Calculated properties

formula; space group; case; expt.; theory; remark; result
Ge1 Ni1 Pt5 Si2; Amm2; (010) surface, d_slab = 11.5 Å; -; HSE06 hybrid DFT; doubtful: it includes the strain energy of another functional's geometry; surface energy 1.6 J/m²
P2 S7 Zr1; Fddd; (111) surface, terminated by 2 S, with S, P and 2 S beneath; -; r2SCAN+rVV10; -; "height of occupied surface states above the valence-band maximum (VBM) 0.18 eV; mean tensile surface stress (τ_11 + τ_22)/2 -0.1 N/m"
a-O0.6667Hf0.3333; -; Se incorporated on the Hf site, averaged over sites; -; HSE06 hybrid DFT; "this method missed its lab check; a learned potential made the glass; only 2 of 5 sites gave a value"; "vertical level position in the gap measured from E_V, charge change +1 to +2 0.13 eV; +1 → +2 charge transition level below the conduction band bottom, atoms fixed in the relaxed structure of charge state +1 5.50 eV; vertical level position in the gap measured from E_V, charge change 0 to -1 5.49 eV; 0 → -1 charge transition level below the conduction band bottom, atoms fixed in the relaxed structure of charge state 0 0.09 eV"
Ir7 Rh3; C2/m; -; -; r2SCAN meta-GGA; -; "avg. Bader vol. (Rh) 12.8 Å^3; avg. Bader vol. (Ir) 14.6 Å^3"
Mg3 Ru2 Y4; P2/m; -; -; r2SCAN meta-GGA; -; "imaginary part of the interband dielectric function at 0.5 eV 78; imaginary part of the interband dielectric function at 0.75 eV 50; imaginary part of the interband dielectric function at 1 eV 34; imaginary part of the interband dielectric function at 1.25 eV 25; imaginary part of the interband dielectric function at 1.5 eV 22; imaginary part of the interband dielectric function at 2 eV 17"
Nb2 Ni1 Ru1 Sn2; I-42d; Sn vacancy; -; r2SCAN with HSE06 band edges; further charges may be stable; "unpaired-spin count for q = +2 0.00; unpaired-spin count for q = +1 1; unpaired-spin count for q = 0 2"
BaCa2Bi2O7; I4/mmm; -; -; HSE06 hybrid DFT; -; calculated electronic band gap E_g with SOC included 0.00 eV
ZrPd12Bi3; P4/mmm; -; -; r2SCAN meta-GGA; -; calculated electronic band gap E_g with SOC included 0.00 eV
Ca1 Ir1 Sn1; P4/nmm; P = 6 GPa; -; rev-vdW-DF2; -; calculated energy band gap 0.0 eV
pyrochlore Nd2Zr2O7; -; neutral O vacancy, μ_O at the O-rich limit; -; r2SCAN meta-GGA; -; formation energy E_f 6.2 eV
Cl2 Cs1 I1; R-3m; -; -; r2SCAN+rVV10 shifted to the HSE06 gap; -; "RI (long-wavelength limit) 1.65; electronic contribution to the dielectric constant 2.74; real part of the complex refractive index at 589 nm 1.70; static electronic birefringence 0.472; birefringence (λ = 589 nm) 0.551; E_onset (direct absorption, α = 1/μm) 3.95 eV"
C1 K1 Mn1 O7 P1; P21; -; -; r2SCAN+U shifted to the HSE06 gap; -; "RI (long-wavelength limit) 1.83; electronic contribution to the dielectric constant 3.33; real part of the complex refractive index at 589 nm 1.90; static electronic birefringence 0.204; birefringence (λ = 589 nm) 0.251; V-number 14"
Ir5 Mg1 V4; P4/mmm; -; -; r2SCAN meta-GGA; metallic, and in good metals electrons carry most of the heat; "Pugh's ductility index (B/G) 1.90; longitudinal speed of sound 5.31 km/s; shear wave velocity 2.95 km/s; v_m 3.29 km/s; Debye temperature (Θ_D) 406 K; minimum lattice contribution to the thermal conductivity 1.1 W m-1 K-1"
Br1 P1 Zn2; P-4m2; -; -; DD-RSH-CAM; -; "calculated maximum gap around the Fermi energy 2.818 eV; calculated HOMO-LUMO gap 2.818 eV"
Al1 Ga1 Se3; Cc; (110) surface, Se-terminated, with Ga beneath and, on the other side, Se-terminated, with Se and Ga beneath; -; r2SCAN+rVV10; -; "mean specific surface energy 0.81 J/m²; directionally averaged mean tensile surface stress f 0.0 N/m"
zinc-blende GaN; F-43m; -; band gap = 3.3 eV (cubic); HSE06 hybrid DFT; -; calculated energy band gap 3.0 eV
Al1 Cu1 Ni1; P4mm; -; -; SevenNet-0 (machine-learned potential); -; formation energy from the elements -0.3 eV/atom
Cu1 O5 Os1 Tl1; C2/c; Os-189 Moessbauer spectrometry; -; r2SCAN meta-GGA; -; Os IS (vs. 189Ir source) -1.26 mm/s
F3 La1; P63/mmc; -; F3 La1 (P-3c1): formation enthalpy = -405 kcal/mol (298 K); DFT (PBEsol); -; formation energy from the elements -4.2 eV/atom
K2 O2; Cmce; -; highest zone-centre phonon = 762 cm⁻¹ (powder, Raman); r2SCAN meta-GGA; without LO-TO splitting; highest-frequency Γ mode without LO–TO splitting 841 1/cm
RbTi2Br9; P2/c; Br vacancy, site 4g at 0.29 0.4 0.45; -; HSE06 hybrid DFT; -; "(0/+1) level relative to the valence band maximum 1.61 eV; (0/+1) level's depth below the conduction band minimum 1.08 eV"
cubic Ge(110) covered by hexagonal Al5C3N(0001), fit 3; -; -; -; r2SCAN+rVV10 with HSE06 band edges; -; "valence band discontinuity ΔE_v (positive if higher in Al5C3N) -0.836 eV; conduction band discontinuity ΔE_c (positive if higher in Al5C3N) 0.794 eV"
As3 Ca3 Ga1; Pnma; negative charge carriers (e⁻); -; r2SCAN with spin–orbit coupling; The undoped crystal's own electrons and holes change the coefficient by 10 μV/K or more up to 10¹⁸ per cm³ at 900 K, and the second set's often at heavier doping and lower temperature too. Those values hang on the gap, and on giving electrons and holes the same relaxation time. r2SCAN usually makes a gap too narrow. HSE06 gives these bands a gap of 0.95 eV; "thermoelectric power (TEP) at 300 K with doping of 1e+18 per cubic centimetre -474 uV/K; thermoelectric power (TEP) at 300 K with doping of 1e+19 per cubic centimetre -279 uV/K; thermoelectric power (TEP) at 300 K with doping of 1e+20 per cubic centimetre -103 uV/K; thermoelectric power (TEP) at 300 K with doping of 1e+21 per cubic centimetre -18 uV/K"
gray antimony (Sb); -; -; a = 4.3, c = 11.24 Å (A7, hexagonal axes); BEEF-vdW; -; "lattice parameter a 4.386 Å; lattice parameter c 12.333 Å"